Calculated properties

compound, symmetry, measured, theory, result
rhombohedral Sr4N2Cl, R-3m, -, r²SCAN+rVV10, energy above hull 3 meV/atom; cohesive energy 3.98 eV/atom; states at Fermi level 0.12 per eV per atom; unenhanced Sommerfeld coefficient 2.03 mJ/(mol K²); density 3.83 g/cm³
Ni2Cu5Zn2, Cm, -, r²SCAN, energy above hull 38 meV/atom; cohesive energy 3.60 eV/atom; states at Fermi level 0.37 per eV per atom; unenhanced Sommerfeld coefficient 7.74 mJ/(mol K²); density 9.05 g/cm³
monoclinic PtTeSe4, C2/m, -, r²SCAN+rVV10, energy above hull 70 meV/atom; cohesive energy 3.40 eV/atom; states at Fermi level 0.09 per eV per atom; unenhanced Sommerfeld coefficient 1.32 mJ/(mol K²); density 7.14 g/cm³; formation energy with spin-orbit coupling -0.149 eV/atom
orthorhombic TlCoPaSe3, Cmcm, -, r²SCAN+rVV10, energy above hull 31 meV/atom; cohesive energy 4.71 eV/atom; states at Fermi level 0.20 per eV per atom; unenhanced Sommerfeld coefficient 2.82 mJ/(mol K²); density 8.04 g/cm³; formation energy with spin-orbit coupling -0.972 eV/atom
monoclinic Ca3Y2ScTe6, C2/m, -, r²SCAN+rVV10, energy above hull 44 meV/atom; cohesive energy 4.55 eV/atom; states at Fermi level 0.46 per eV per atom; unenhanced Sommerfeld coefficient 13.0 mJ/(mol K²); density 5.21 g/cm³; formation energy with spin-orbit coupling -1.663 eV/atom
monoclinic CrSb2Se4, C2/m, -, r²SCAN+rVV10, energy above hull 83 meV/atom; cohesive energy 3.28 eV/atom; states at Fermi level 0.19 per eV per atom; unenhanced Sommerfeld coefficient 3.22 mJ/(mol K²); density 5.69 g/cm³; formation energy with spin-orbit coupling -0.398 eV/atom
IrPtSn2, Pmma, -, r²SCAN, energy above hull 7 meV/atom; cohesive energy 5.27 eV/atom; states at Fermi level 0.37 per eV per atom; unenhanced Sommerfeld coefficient 3.44 mJ/(mol K²); density 13.05 g/cm³; formation energy with spin-orbit coupling -0.409 eV/atom
kappa-Hf9Mo4Fe, -, -, r²SCAN, energy above hull 13 meV/atom; cohesive energy 6.12 eV/atom; states at Fermi level 0.98 per eV per atom; unenhanced Sommerfeld coefficient 32.5 mJ/(mol K²); density 12.45 g/cm³; formation energy with spin-orbit coupling -0.092 eV/atom
CaScPt2Al, I-4m2, -, r²SCAN, energy above hull 67 meV/atom; cohesive energy 5.32 eV/atom; states at Fermi level 0.48 per eV per atom; unenhanced Sommerfeld coefficient 5.60 mJ/(mol K²); density 8.17 g/cm³; formation energy with spin-orbit coupling -1.096 eV/atom
hexagonal Cu5Au, P-62m, -, r²SCAN, energy above hull 28 meV/atom; cohesive energy 3.82 eV/atom; states at Fermi level 0.32 per eV per atom; unenhanced Sommerfeld coefficient 4.44 mJ/(mol K²); density 11.34 g/cm³; formation energy with spin-orbit coupling -0.008 eV/atom
orthorhombic Rh7Ir5, Cmmm, -, r²SCAN, energy above hull 4 meV/atom; cohesive energy 6.16 eV/atom; states at Fermi level 1.10 per eV per atom; unenhanced Sommerfeld coefficient 31.2 mJ/(mol K²); density 16.72 g/cm³; formation energy with spin-orbit coupling -0.034 eV/atom
Zr2Ni9Ga, P4/mmm, -, r²SCAN, energy above hull 15 meV/atom; cohesive energy 5.05 eV/atom; states at Fermi level 0.40 per eV per atom; unenhanced Sommerfeld coefficient 11.3 mJ/(mol K²); density 8.84 g/cm³
tetragonal BiPdIrO6, P4_2nm, -, r²SCAN, energy above hull 94 meV/atom; cohesive energy 4.18 eV/atom; states at Fermi level 0.26 per eV per atom; unenhanced Sommerfeld coefficient 5.49 mJ/(mol K²); density 9.17 g/cm³; formation energy with spin-orbit coupling -0.739 eV/atom
Y2CuTe, Cmcm, -, r²SCAN+rVV10, energy above hull 45 meV/atom; cohesive energy 4.71 eV/atom; states at Fermi level 0.45 per eV per atom; unenhanced Sommerfeld coefficient 4.28 mJ/(mol K²); density 6.08 g/cm³; formation energy with spin-orbit coupling -0.874 eV/atom
cubic Ta4Co2N, Fd-3m, -, r²SCAN, energy above hull 0.0 meV/atom; cohesive energy 7.18 eV/atom; states at Fermi level 0.49 per eV per atom; unenhanced Sommerfeld coefficient 8.05 mJ/(mol K²); density 14.75 g/cm³; formation energy with spin-orbit coupling -0.602 eV/atom
orthorhombic Sc2NiPt2Cu, Ibam, -, r²SCAN, energy above hull 59 meV/atom; cohesive energy 5.49 eV/atom; states at Fermi level 0.45 per eV per atom; unenhanced Sommerfeld coefficient 6.36 mJ/(mol K²); density 10.24 g/cm³; formation energy with spin-orbit coupling -0.812 eV/atom
orthorhombic Ba3Ni2Sn7, Cmmm, -, r²SCAN, energy above hull 108 meV/atom; cohesive energy 3.65 eV/atom; states at Fermi level 0.61 per eV per atom; unenhanced Sommerfeld coefficient 17.2 mJ/(mol K²); density 6.82 g/cm³; formation energy with spin-orbit coupling -0.464 eV/atom
Cu3Au-type VPt3, -, VPt3 (I4/mmm): formation enthalpy = -110 kJ/mol (direct synthesis calorimetry at 1473 K), r²SCAN, energy above hull 0.0 meV/atom; cohesive energy 5.95 eV/atom; states at Fermi level 0.95 per eV per atom; unenhanced Sommerfeld coefficient 8.96 mJ/(mol K²); density 17.83 g/cm³; formation energy with spin-orbit coupling -0.509 eV/atom
La2MgRh3Ge4, P-4m2, -, r²SCAN, energy above hull 56 meV/atom; cohesive energy 4.97 eV/atom; states at Fermi level 0.59 per eV per atom; unenhanced Sommerfeld coefficient 14.0 mJ/(mol K²); density 7.70 g/cm³
triclinic TlH2TeBr8, P-1, -, r²SCAN+rVV10, energy above hull 72 meV/atom; cohesive energy 2.15 eV/atom; states at Fermi level 0.33 per eV per atom; unenhanced Sommerfeld coefficient 9.4 mJ/(mol K²); density 4.48 g/cm³; formation energy with spin-orbit coupling -0.352 eV/atom
triclinic Au4InSb2, P-1, -, r²SCAN, energy above hull 82 meV/atom; cohesive energy 3.05 eV/atom; states at Fermi level 0.35 per eV per atom; unenhanced Sommerfeld coefficient 5.81 mJ/(mol K²); density 11.88 g/cm³; formation energy with spin-orbit coupling -0.024 eV/atom
rhombohedral CaIn2Sb2, R-3m, -, r²SCAN+rVV10, energy above hull 0.0 meV/atom; cohesive energy 3.19 eV/atom; states at Fermi level 0.04 per eV per atom; unenhanced Sommerfeld coefficient 0.45 mJ/(mol K²); density 5.37 g/cm³; formation energy with spin-orbit coupling -0.569 eV/atom
monoclinic Mg2Ag8Au, C2/m, -, r²SCAN, energy above hull 59 meV/atom; cohesive energy 2.81 eV/atom; states at Fermi level 0.26 per eV per atom; unenhanced Sommerfeld coefficient 6.7 mJ/(mol K²); density 9.57 g/cm³; formation energy with spin-orbit coupling -0.099 eV/atom
YSc2Ru2, P4/mbm, -, r²SCAN, energy above hull 112 meV/atom; cohesive energy 5.34 eV/atom; states at Fermi level 0.43 per eV per atom; unenhanced Sommerfeld coefficient 5.10 mJ/(mol K²); density 6.55 g/cm³
tetragonal Tl8Bi, I4/mmm, -, r²SCAN, energy above hull 10 meV/atom; cohesive energy 2.11 eV/atom; states at Fermi level 0.44 per eV per atom; unenhanced Sommerfeld coefficient 9.36 mJ/(mol K²); density 11.13 g/cm³; formation energy with spin-orbit coupling -0.017 eV/atom
tetragonal Ti5Rh3, P4/mmm, -, r²SCAN, energy above hull 11 meV/atom; cohesive energy 5.66 eV/atom; states at Fermi level 0.68 per eV per atom; unenhanced Sommerfeld coefficient 12.80 mJ/(mol K²); density 7.52 g/cm³
MnCoNiZn, F-43m, -, r²SCAN, energy above hull 70 meV/atom; cohesive energy 3.67 eV/atom; states at Fermi level 0.58 per eV per atom; unenhanced Sommerfeld coefficient 5.44 mJ/(mol K²); density 8.44 g/cm³
cubic Nb15Ru, Pm-3m, -, r²SCAN, energy above hull 3 meV/atom; cohesive energy 6.49 eV/atom; states at Fermi level 1.18 per eV per atom; unenhanced Sommerfeld coefficient 44.6 mJ/(mol K²); density 8.78 g/cm³
MgPdSi2, P21/m, -, r²SCAN, energy above hull 111 meV/atom; cohesive energy 4.10 eV/atom; states at Fermi level 0.23 per eV per atom; unenhanced Sommerfeld coefficient 2.12 mJ/(mol K²); density 4.72 g/cm³
Ba2Sr3Al6, P-6m2, -, r²SCAN, energy above hull 17 meV/atom; cohesive energy 3.08 eV/atom; states at Fermi level 0.65 per eV per atom; unenhanced Sommerfeld coefficient 16.8 mJ/(mol K²); density 3.48 g/cm³
hexagonal CaCo3Si2, P6/mmm, -, r²SCAN, energy above hull 86 meV/atom; cohesive energy 4.64 eV/atom; states at Fermi level 0.46 per eV per atom; unenhanced Sommerfeld coefficient 6.54 mJ/(mol K²); density 5.57 g/cm³
tetragonal Pt2CuIn, I4/mmm, -, r²SCAN, energy above hull 0.0 meV/atom; cohesive energy 4.85 eV/atom; states at Fermi level 0.27 per eV per atom; unenhanced Sommerfeld coefficient 2.52 mJ/(mol K²); density 15.31 g/cm³; formation energy with spin-orbit coupling -0.408 eV/atom